First-principles data

formula  space group  case  functional  result  expt.
beta-triniobium octabromide  -  -  DFT (PBEsol)  lattice constant a 7.027 Å; lattice constant c 39.566 Å  a = 7.08, c = 38.975 Å (diffraction)
ScZnGa5  P4/mmm  -  DFT (r2SCAN)  elastic constant (C11) 99.6 GPa; elastic constant (C12) 45.2 GPa; elastic constant (C13) 69.8 GPa; elastic constant (C33) 97.6 GPa; elastic constant (C44) 28.5 GPa; elastic constant (C66) 16.8 GPa  -
Ru2GeO  R3m  -  hybrid DFT (HSE06)  calculated band gap 0.0 eV  -
Ca2GaAl2  C2/m  neutral Al vacancy (4-fold site), 30-atom cell  r2SCAN+SOC  density of states within about 0.4 eV of the Fermi level 0.466 states/eV per atom  -